Calculated properties

## CaCu5-type lanthanum pentanickel [P6/mmm], u: 8.5, double counting: fixed, kelvin: 600
PBEsol+DMFT at 600 K with U = 8.5 eV and a fixed double counting, paramagnetic results
calculated paramagnetic-phase band gap from dynamical mean-field theory: 0.0 eV
correlation-induced mass enhancement calculated with DMFT: 1.9
coefficient of the T-linear electronic heat capacity per formula unit in DMFT: 43.0 mJ/(mol K²)
DMFT long-time local moment along one axis in the paramagnetic state, maximum over sites: 0.2 Bohr magnetons
largest single-axis instantaneous local moment from dynamical mean-field theory: 1.03 Bohr magnetons
experiment: LaNi5 (Haucke compound, P6/mmm): band gap 0 eV (a metal, no gap); LaNi5 (P6/mmm): Sommerfeld coefficient 34.32 mJ/(mol K²) (calorimetry)

## tetragonal KNi2Se2 [I4/mmm], double counting: fixed, kelvin: 600
PBEsol+DMFT at 600 K with a fixed double counting, paramagnetic results
calculated paramagnetic-phase band gap from dynamical mean-field theory: 0.0 eV
correlation-induced mass enhancement calculated with DMFT: 1.8
coefficient of the T-linear electronic heat capacity per formula unit in DMFT: 26.3 mJ/(mol K²)
DMFT long-time local moment along one axis in the paramagnetic state, maximum over sites: 0.3 Bohr magnetons
largest single-axis instantaneous local moment from dynamical mean-field theory: 1.07 Bohr magnetons
experiment: KNi2Se2 (I4/mmm): band gap 0 eV (a metal, no gap), Sommerfeld coefficient 44 mJ/(mol K²) (with a mass enhanced only at low temperatures, from 2 to 10 K, by heat capacity, on a powder)

## Ni3Sn-type Ni3In, double counting: fixed, kelvin: 600
PBEsol+DMFT at 600 K with a fixed double counting, paramagnetic results
calculated paramagnetic-phase band gap from dynamical mean-field theory: 0.0 eV
correlation-induced mass enhancement calculated with DMFT: 1.8
coefficient of the T-linear electronic heat capacity per formula unit in DMFT: 26.8 mJ/(mol K²)
DMFT long-time local moment along one axis in the paramagnetic state, maximum over sites: 0.2 Bohr magnetons
largest single-axis instantaneous local moment from dynamical mean-field theory: 1.00 Bohr magnetons
experiment: Ni3In (P63/mmc): band gap 0 eV (a metal, no gap), Sommerfeld coefficient 51.6 mJ/(mol K²) (with the phonons' share taken from Ni₃Sn, at a low temperature, from the heat capacity, on a sintered polycrystal)

## pyrite-type cobalt diselenide, double counting: fixed, kelvin: 600
PBEsol+DMFT at 600 K with a fixed double counting, paramagnetic results
calculated paramagnetic-phase band gap from dynamical mean-field theory: 0.0 eV
correlation-induced mass enhancement calculated with DMFT: 2.5
coefficient of the T-linear electronic heat capacity per formula unit in DMFT: 17.3 mJ/(mol K²)
DMFT long-time local moment along one axis in the paramagnetic state, maximum over sites: 0.7 Bohr magnetons
largest single-axis instantaneous local moment from dynamical mean-field theory: 1.52 Bohr magnetons
experiment: CoSe2 (pyrite, Pa-3): band gap 0 eV (a metal, no gap), Sommerfeld coefficient 18 mJ/(mol K²) (single crystal)

## TlNi2S2 [I4/mmm], double counting: fixed, kelvin: 600
PBEsol+DMFT at 600 K with a fixed double counting, paramagnetic results
calculated paramagnetic-phase band gap from dynamical mean-field theory: 0.0 eV
correlation-induced mass enhancement calculated with DMFT: 1.6
coefficient of the T-linear electronic heat capacity per formula unit in DMFT: 16.2 mJ/(mol K²)
DMFT long-time local moment along one axis in the paramagnetic state, maximum over sites: 0.2 Bohr magnetons
largest single-axis instantaneous local moment from dynamical mean-field theory: 1.07 Bohr magnetons
experiment: TlNi2S2 (I4/mmm): Sommerfeld coefficient 30.55 mJ/(mol K²) (below 6 K, from the heat capacity, on a single crystal); TlNi2S2 (ThCr2Si2-type tetragonal, I4/mmm): band gap 0 eV (metallic, no gap)

## hexagonal ScCo2 [P6_3/mmc], double counting: fixed, kelvin: 600
PBEsol+DMFT at 600 K with a fixed double counting, paramagnetic results
calculated paramagnetic-phase band gap from dynamical mean-field theory: 0.0 eV
correlation-induced mass enhancement calculated with DMFT: 1.6
coefficient of the T-linear electronic heat capacity per formula unit in DMFT: 11.3 mJ/(mol K²)
DMFT long-time local moment along one axis in the paramagnetic state, maximum over sites: 0.4 Bohr magnetons
largest single-axis instantaneous local moment from dynamical mean-field theory: 1.50 Bohr magnetons
experiment: ScCo2 (MgCu2 type, Fd-3m): band gap 0 eV (a metal, no gap), Sommerfeld coefficient 24.39 mJ/(mol K²)

## marcasite cobalt disulphide, double counting: fixed, kelvin: 600
PBEsol+DMFT at 600 K with a fixed double counting, paramagnetic results
calculated paramagnetic-phase band gap from dynamical mean-field theory: 0.0 eV
correlation-induced mass enhancement calculated with DMFT: 2.8
coefficient of the T-linear electronic heat capacity per formula unit in DMFT: 23.7 mJ/(mol K²)
DMFT long-time local moment along one axis in the paramagnetic state, maximum over sites: 0.8 Bohr magnetons
largest single-axis instantaneous local moment from dynamical mean-field theory: 1.52 Bohr magnetons
experiment: CoS2 (Pa-3): band gap 0 eV (a metal, no gap), Sommerfeld coefficient 21.6 mJ/(mol K²) (single crystal)

## spinel LiTi2O4 [Fd-3m], double counting: following, kelvin: 600
PBEsol+DMFT at 600 K, paramagnetic results
calculated paramagnetic-phase band gap from dynamical mean-field theory: 0.0 eV
correlation-induced mass enhancement calculated with DMFT: 1.5
coefficient of the T-linear electronic heat capacity per formula unit in DMFT: 13.1 mJ/(mol K²)
DMFT long-time local moment along one axis in the paramagnetic state, maximum over sites: 0.2 Bohr magnetons
largest single-axis instantaneous local moment from dynamical mean-field theory: 1.25 Bohr magnetons
experiment: LiTi2O4 (Fd-3m): Sommerfeld coefficient 19.18 mJ/(mol K²) (from 8 to 20 K, from the heat capacity, on a polycrystal)